Crystal; Symmetry; Case; Theory; Remark; Result; lab value
CLa₈Rh₂; C2/m, No. 12; -; DFT (r2SCAN); -; "saturation magnetization 0.020 T; Fermi-level spin polarization 32 %"; -
Rh3In2S2; R-3m; -; DFT (r2SCAN); -; "lattice constant a 5.634 Å; c-axis length 13.61 Å; crystal density 8.023 g/cm³; mean NN distance 2.435 Å"; a = 5.588 Å (293 K, X-ray diffraction)
BeCsPaSe₄; P2₁/m, No. 11; -; r²SCAN+rVV10; -; "Vzz(Cs) 5.47 ×10²¹ V/m²; cesium electric field gradient (EFG) asymmetry parameter 0.80; Cs quadrupolar coupling magnitude 0.454 MHz; highest Cs NQR frequency 0.091 MHz; Vzz(Be) 0.127 ×10²¹ V/m²; beryllium electric field gradient (EFG) asymmetry parameter 0.76"; -
GeHfRh₄Zn₂; P4/mmm, No. 123; -; hybrid DFT (HSE06); -; calculated VBM–CBM gap 0.00 eV; -
Ni12Ge4SiTe7; R3m; -; DFT (r2SCAN); -; "crystal density 7.08 g/cm³; E_compound − E_competing phases 84 meV per atom; energy of cohesion 4.02 eV per atom; total DOS at the Fermi energy 0.52 per eV per atom"; -
Ni₂Sc₂Zn; Immm, No. 71; -; DFT (r2SCAN); -; "3d-projected local density of states at the Fermi level per eV per scandium atom 0.71; 3d-projected local density of states at the Fermi level per eV per nickel atom 0.30; 3d-projected local density of states at the Fermi level per eV per zinc atom 0.012"; -
GaNiPd; Pnma, No. 62; -; DFT (r2SCAN); metallic, and in good metals electrons carry most of the heat; "K/μ 3.52; longitudinal speed of sound 4.90 km s⁻¹; transverse sound velocity 2.22 km s⁻¹; average acoustic velocity 2.50 km s⁻¹; characteristic Debye temperature Θ 316 K; minimum lattice contribution to the thermal conductivity 0.93 W/mK"; -
ScAu4; I4/m; -; DFT (r2SCAN); -; "root-mean-square displacement of Sc along one axis at 0 K 0.044 Å; root-mean-square displacement of Au along one axis at 0 K 0.033 Å"; -
PdPt₈Rh₄; C2/m, No. 12; -; DFT (r2SCAN); -; "unscreened plasma frequency 5.51 eV; Fermi-surface rms average of vF 3.67 ×10⁵ m/s; λ × ρ0 7.00 ×10⁻¹⁶ Ω m²; smallest principal plasma frequency 5.03 eV; ωp,max 5.78 eV; resistivity–mean free path product along the best axis 6.38 ×10⁻¹⁶ Ω m²"; -
BaFeO₆ScSr; F-43m, No. 216; -; DFT (r2SCAN); -; maximum local spin moment 2.502 Bohr magnetons; -
As₄BGa₄P; Imm2, No. 44; -; DFT-PBEsol; -; calculated smallest valence-to-conduction band gap at the same k-point 0.147 eV; -
Al₂Cl₂SSe; P-1, No. 2; -; vdW-DF-cx; doubtful: it includes the strain energy of another functional's geometry; E_f -1.30 eV per atom; -
Bi₂Pb₂STe₄; P-3m1, No. 164; -; HSE06+D3; -; calculated VBM–CBM gap 0.72 eV; -
Ba₃Cu₂O₅ (112); Immm, No. 71; top layer BaO, then Cu, from the bulk band edges; DFT (r2SCAN); -; surface ionization potential 3.12 eV; -
ScZrGa6; P4/mmm; -; DFT (r2SCAN); -; "small-sphere absorption in water over the 400–700 nm range 11 μm²/μm³; small-sphere absorption in water over the 700–1350 nm range 4.7 μm²/μm³"; -
ZnIn2VO6; P1; -; r²SCAN+U; -; "NV (300 K) 3.4e+20 per cm³; energy separation to the next valence band of the same spin 1.13 eV; separation of the valence-band edges of the two spin channels 1.12 eV"; -
C16H10HgN4S4; C2; -; r²SCAN+rVV10 shifted to the HSE06 gap; -; "refractive index n for 589 nm light polarised nearly normal to the b–c plane 1.93; n (E ∥ b, λ = 589 nm) 1.96; n (λ = 589 nm, E at 5° to c) 2.34"; -
tetragonal scheelite BiVO4; I41/a; -; RS-DDH; -; calculated VBM–CBM gap 3.36 eV; -
FeNiO₈P₂; P2₁/m, No. 11; -; r²SCAN+U; -; "electron DOS mass mde 4.4 m₀; effective density of states at the conduction band edge at 300 K 2.3e+20 per cm³; energy distance to the next-lowest conduction band with the same spin orientation 0.00 eV; effective mass of a hole (m*h) 3.0 m₀; DOS effective mass m*_DOS (holes) 6.5 m₀; NV (300 K) 4.1e+20 per cm³"; -
CeCsS₃; C2/m, No. 12; -; r²SCAN+SOC; -; "SOC-induced valence-band spin splitting 0.00 meV; valence-band spin-splitting constant 0.00 eV Å; SOC-induced conduction-band spin splitting 0.00 meV; conduction-band spin-splitting constant α 0.00 eV Å"; -
half-Heusler CoSnTa; F-43m, No. 216; -; DFT (r2SCAN); -; incompressibility 180 GPa; -
NbO₂; I4₁/a, No. 88; valence-band holes; HSE06+SOC; -; "highest power factor normalised by the relaxation time at 300 K 12 ×10¹⁰ W/(m K² s); highest power factor normalised by the relaxation time at 600 K 22 ×10¹⁰ W/(m K² s); highest power factor normalised by the relaxation time at 900 K 27 ×10¹⁰ W/(m K² s)"; -
ordered Sc₀.₆In₀.₂Al₀.₂N; R3m, No. 160; under 4 GPa pressure; DFT (r2SCAN); -; mh* (harmonic average over directions) 0.652 m₀; -
Pnma SrSnO3(001) on R3m BaTiO3(11-20); -; -; r²SCAN+rVV10; -; "ideal work of separation 2.98 J m-2; shortest interatomic distance across the interface 2.01 Å; interfacial dipole shift 0.417 eV"; -
GePb₂S₄; P2₁/m, No. 11; -; DFT-PBEsol; -; E_f -0.47 eV per atom; -
ordered Mg₀.₂₅Cd₀.₇₅Te; I-42m, No. 121; under biaxial strain of -0.75% in the (110) plane; DFT (r2SCAN); -; volume 34.6 A^3/atom; -
Fe₈MnO₁₆Zn₃; P-4m2, No. 115; -; r²SCAN+U; -; "mean onsite force constant of the zinc atoms 156 N/m; mean onsite force constant of the manganese atoms 184 N/m; mean onsite force constant of the iron atoms 245 N/m; mean onsite force constant of the oxygen atoms 197 N/m"; -
FeNbTi₄; C2/m, No. 12; -; DFT (r2SCAN); -; mean Fe spin moment together with the spin it induces in its surroundings 0.71 Bohr magnetons; -
NaPrTe₂; Fd-3m, No. 227; vanadium substituting for Pr; r²SCAN+rVV10 with HSE06 band edges; -; "N_unpaired (excluding 4f, q = +1) 1; N_unpaired (excluding 4f, q = 0) 2; N_unpaired (excluding 4f, q = -1) 3"; -
Ba3InGaGe2; Imm2; -; DFT (r2SCAN); -; "unscreened free-carrier plasma energy ħω_p 2.12 eV; minimum unscreened ħω_p over polarizations 0.68 eV; lowest plasmon energy ħω_pl 10.46 eV; solar absorptivity of the opaque material 58 %; T_vis of a 10 nm film 28 %; width of the hyperbolic region 0.22 eV"; -
EuF₇K₃; Cm, No. 8; 151Eu Mössbauer effect; DFT (r2SCAN); -; isomeric shift of Eu referred to EuF₃ 9.8 mm/s; -
Cs₃F₇Nb; Cm, No. 8; -; hybrid DFT (HSE06); -; calculated VBM–CBM gap 2.18 eV; -